{"compound": "orthorhombic HgSO₄ (mercuric sulfate)", "space_group": "No. 31", "method": "AM05", "lattice constant a [Å]": 6.501, "lattice constant b [Å]": 4.936, "lattice constant c [Å]": 4.974, "experiment": "a = 6.572, b = 4.778, c = 4.812 Å (diffraction, on the paper's own axes)"}
{"compound": "triclinic ordered GaAs₀.₅Sb₀.₅", "space_group": "No. 1", "method": "r2SCAN meta-GGA", "lattice constant a [Å]": 4.179, "lattice constant b [Å]": 7.217, "lattice constant c [Å]": 14.45}
{"compound": "tetragonal MgTiGa₂", "space_group": "No. 123", "method": "r2SCAN meta-GGA", "lattice constant a [Å]": 4.075, "lattice constant c [Å]": 3.896, "density [g/cm³]": 5.432, "mean distance to the nearest neighbour [Å]": 2.819}
{"compound": "perovskite YTiO₃", "method": "revPBE+D3", "lattice constant a [Å]": 5.681, "lattice constant b [Å]": 7.605, "lattice constant c [Å]": 5.281, "experiment": "a = 5.69, b = 7.583, c = 5.318 Å (orthorhombic perovskite (GdFeO3-type), single crystal, 20 K, Pnma setting, synchrotron single-crystal X-ray diffraction, on the paper's own axes)"}
{"compound": "rhombohedral Au₂SbSe", "space_group": "No. 166", "method": "r2SCAN meta-GGA", "lattice constant a [Å]": 3.918, "lattice constant c [Å]": 19.62, "density [g/cm³]": 11.36, "mean distance to the nearest neighbour [Å]": 2.783}
{"compound": "monoclinic Cs₄HClBr₂", "space_group": "No. 10", "system": "S_Cl defect, 1/4 substitution", "method": "r2SCAN meta-GGA", "lattice constant a [Å]": 8.675, "lattice constant b [Å]": 5.006, "lattice constant c [Å]": 8.614, "mean distance from the doped site to its 6 nearest neighbours [Å]": 3.530, "change in volume per atom [%]": 0.626}
{"compound": "tetragonal K₂ZnSn₂Se₆", "space_group": "No. 130", "method": "PBE+D3", "lattice constant a [Å]": 8.119, "lattice constant c [Å]": 19.542, "experiment": "a = 8.151, c = 19.57 Å (293 K, diffraction)"}
{"compound": "YMn2Al2C", "space_group": "P4/mmm", "system": "N substituting for C, 1 in 4", "method": "r2SCAN meta-GGA", "lattice constant a [Å]": 3.886, "lattice constant c [Å]": 5.690, "mean distance from the doped site to its 4 nearest neighbours [Å]": 1.929, "change in volume per atom [%]": 0.075}
{"compound": "Sr2CaMg3", "space_group": "P4/mmm", "method": "r2SCAN meta-GGA", "lattice constant a [Å]": 4.116, "lattice constant c [Å]": 12.42, "density [g/cm³]": 2.274, "mean distance to the nearest neighbour [Å]": 3.532, "shortest distance between two atoms [Å]": 3.452}
{"compound": "tetragonal Si₃CGe₂", "space_group": "No. 119", "method": "r2SCAN meta-GGA", "lattice constant a [Å]": 3.623, "lattice constant c [Å]": 15.62, "density [g/cm³]": 3.913, "mean distance to the nearest neighbour [Å]": 2.193, "shortest distance from C to its first shell of neighbours [Å]": 2.065, "longest distance from C to its first shell of neighbours [Å]": 2.065}
{"compound": "hexagonal MgIrGe", "space_group": "No. 189", "method": "r2SCAN meta-GGA", "lattice constant a [Å]": 6.588, "lattice constant c [Å]": 3.805, "density [g/cm³]": 10.07, "mean distance to the nearest neighbour [Å]": 2.570, "shortest distance between two atoms [Å]": 2.496}
{"compound": "hexagonal CoPt₃", "space_group": "No. 187", "system": "Mn_Co defect, 1/9 substitution", "method": "DFT (PBEsol)", "lattice constant a [Å]": 2.714, "lattice constant c [Å]": 8.924, "mean distance from the doped site to its 12 nearest neighbours [Å]": 2.680, "change in volume per atom [%]": 0.357}
{"compound": "cubic Ba₄AsS₃", "space_group": "No. 221", "system": "(111) in-plane biaxial strain of +2.4%", "method": "r2SCAN meta-GGA", "lattice constant a [Å]": 6.540, "density [g/cm³]": 4.282, "mean distance to the nearest neighbour [Å]": 3.270, "shortest distance from Ba to its first shell of neighbours [Å]": 3.270, "longest distance from Ba to its first shell of neighbours [Å]": 3.270, "strain normal to the (111) plane [%]": -2.338}
{"compound": "rhombohedral NiAgCu₅", "space_group": "No. 160", "method": "r2SCAN meta-GGA", "lattice constant a [Å]": 2.594, "lattice constant c [Å]": 44.01, "density [g/cm³]": 9.408, "mean distance to the nearest neighbour [Å]": 2.518, "shortest distance between two atoms [Å]": 2.474}
{"compound": "tetragonal TaVTi₄Ga₂", "space_group": "No. 139", "system": "(001) in-plane biaxial strain of -1%", "method": "r2SCAN meta-GGA", "lattice constant a [Å]": 5.920, "lattice constant c [Å]": 7.278, "density [g/cm³]": 7.327, "mean distance to the nearest neighbour [Å]": 2.773, "shortest distance from Ga to its first shell of neighbours [Å]": 2.773, "longest distance from Ga to its first shell of neighbours [Å]": 2.960}
{"compound": "monoclinic Ag₂Al", "space_group": "No. 8", "method": "r2SCAN meta-GGA", "lattice constant a [Å]": 10.40, "lattice constant b [Å]": 2.913, "lattice constant c [Å]": 6.742}